Pt$_2$RbO$_3$ (R-3m, rhombohedral) was studied in r²SCAN, where its theoretical smallest direct band-gap energy E$_g$,dir equals 1.44 eV and its theoretical E$_g$^SOC equals 0.84 eV.

Within r2SCAN+rVV10 with dielectric-dependent hybrid r2SCAN band edges, the SiGe(110)/BeTe(110) interface (remark: not checked against measurements) is found to have an E$_v$(SiGe) - E$_v$(BeTe) of 0.92 eV and an E$_c$(SiGe) - E$_c$(BeTe) of -0.79 eV.

Within HSE, In$_4$AsP$_3$ (Cm, monoclinic) (with the lattice vectors of In$_4$SbP$_3$) is found to have a theoretical smallest direct gap of 0.813 eV.

Within r2SCAN+U, Co$_2$Ac$_3$LiO$_9$ (P-3m1, trigonal) is found to have a largest spin magnetic moment in an atom-centered sphere of 1.03 Bohr magnetons.

YVO3 (Imma) was studied in HSE, where its theoretical smallest direct band-gap energy E$_g$,dir equals 2.71 eV. Experiment gives YVO3 (orthorhombic perovskite, G-type spin and C-type orbital order, Pnma) a band gap of 1.5 eV (single crystal, 10 K, reflectivity with Kramers-Kronig analysis).

Within r2SCAN with HSE06 band edges, a C-on-N substitution in Be$_2$PN$_3$ (Cmc2$_1$, orthorhombic) (crystallographic site 4a located at 0, 0.35, 0.86) is found to have an unpaired electron number in the q = 0 state of 1 and an unpaired electron number in the q = -1 state of 0.00.

Within r2SCAN+rVV10 with HSE06 band edges, a Te-site vacancy in In$_2$Te$_5$(I) (crystallographic site 4a located at 0.49, 0.27, 0.74) (remark: further charges may be stable) is found to have a (0/-) acceptor level above the valence band of 0.96 eV and a (0/-) acceptor level below the conduction band of 0.36 eV.

Within r2SCAN+rVV10, C$_{16}$H$_6$N$_4$O$_4$ (P2$_1$, monoclinic) is found to have a NN C–H separation of 1.08 Å, a NN C–N separation of 1.16 Å, a NN O–N separation of 1.22 Å and a nearest-neighbour C–C distance of 1.36 Å.

PuCr$_2$Li$_3$S$_6$ (C2/m, monoclinic) was studied in r²SCAN, where its 300 K effective density of valence-band states N$_V$ equals 6.1e+19 cm⁻³, its VB1–VB2 splitting in the spin channel of the VBM equals 0.42 eV and its energy offset to the valence-band maximum of the other spin channel equals 1.73 eV.

Cs2Hg6S7 (P42nm) (on the r2SCAN+rVV10 structure) was studied in r2SCANh, where its theoretical smallest direct band-gap energy E$_g$,dir equals 1.52 eV. In experiments on it, the band gap is 1.63 eV (single crystal, direct, undoped).

Cu2In2SiS6 (Cc) was studied in r²SCAN, where its bulk elastic modulus equals 48 GPa.

Within r²SCAN, fluorite CaF$_2$ (-1.5% [111] uniaxial strain) is found to have a lowest optical-branch frequency at the BZ center (negative for an imaginary mode) of 269.9 cm-1, a lattice thermal conductivity (κ$_{xx}$ + κ$_{yy}$ + κ$_{zz}$)/3 at 300 K of 12.67 W/mK, an in-plane (⊥ c) lattice thermal conductivity at 300 K of 12.22 W/mK, a c-axis κ$_{lat}$ at 300 K of 13.57 W/mK and a mean phonon thermal conductivity κ$_{ph}$ at 300 K, excluding phonon-isotope scattering of 12.76 W/mK. Experiment gives unstrained CaF2 (Fm-3m) a thermal conductivity of 9.7 W/(m K). Experiment gives unstrained CaF2 (fluorite, Fm-3m) a thermal conductivity of 9.7 W/(m K) (300 K).

Within py-sc-fermi, on r2SCAN's energies with HSE06's band edges, rocksalt MgS (put: donor, on: cation, density: saturated, kelvin: 300, level: hse06-edges) is found to have a log10 of the electron carrier density n (cm⁻³) at 300 K of 3.2 and a distance of the Fermi level below the conduction band edge (E$_c$ − E$_F$) at 300 K of 0.95 eV.

Within r²SCAN, anatase-type TaON (T/K = 600) is found to have an a-axis phonon thermal conductivity κ$_{ph}$ of 7.3 W/mK, a b-axis lattice thermal conductivity of 7.3 W/mK and a κ$_L$ along c of 3.1 W/mK.

Within r²SCAN, RbTe$_3$O$_6$F (R-3, rhombohedral) is found to have a formation energy per atom of -1.4 eV/atom.

Within r2SCAN+SOC, the (110) surface of La3Ag2Zn (P4/mmm) (10.6 Å film) is found to have a work function Φ of 2.9 eV.

Sn$_{0.57}$Zn$_{0.35}$W$_{0.08}$O$_{1.73}$ glass was studied in r²SCAN (remark: a learned potential made the glass), where its static dielectric constant ε$_0$ equals 14.7.

ZrCrAgS$_4$ (P2, monoclinic) was studied in r²SCAN, where its net spin moment equals 0.0 Bohr magnetons per atom.

Within r2SCAN shifted to the HSE06 gap+SOC, PbThP$_2$O$_8$ (P-1, triclinic) is found to have a threshold energy for direct absorption of 1 per micrometer of 6.04 eV, a theoretical offset of the absorption onset above the band gap of 0.09 eV, a threshold energy for direct absorption of 10 per micrometer of 6.19 eV, an α$_{dir}$(589 nm) of 0.00 per μm and a limiting efficiency of a 0.5-micrometre-thick solar cell based on the direct absorption spectrum of 0.0 %.

Within r²SCAN, Al$_2$InMg$_9$ (P4/mmm, tetragonal) is found to have a ⟨q$_{Bader}$⟩(Mg) of 1.19 e, a ⟨q$_{Bader}$⟩(In) of -3.16 e and a ⟨q$_{Bader}$⟩(Al) of -3.79 e.

Within r²SCAN, the (71-1) surface of Al4TiO8 (C2/m) (ending in AlO2 (out of Al4TiO8) over Al3TiO6 (out of Al4TiO8) and Al4TiO8, from the bulk band edges) is found to have a surface ionization potential (IP) of 7.8 eV.

MgZn2Se3 (Imm2) was studied in r²SCAN, where its net spin moment equals 0.0 Bohr magnetons per atom.

Within r2SCAN+rVV10, the (101) surface of Ag2HgSnS4 (I-42m) (ending in half a plane of Hg over S, from the bulk band edges) is found to have a surface ionization potential (IP) of 5.6 eV.

Within r²SCAN, Al$_9$Ir$_3$Y$_2$ (Cmcm, orthorhombic) is found to have a mean Bader atomic volume of yttrium of 15.3 Å³, a mean Bader atomic volume of iridium of 38.7 Å³ and a mean Bader atomic volume of aluminum of 9.5 Å³.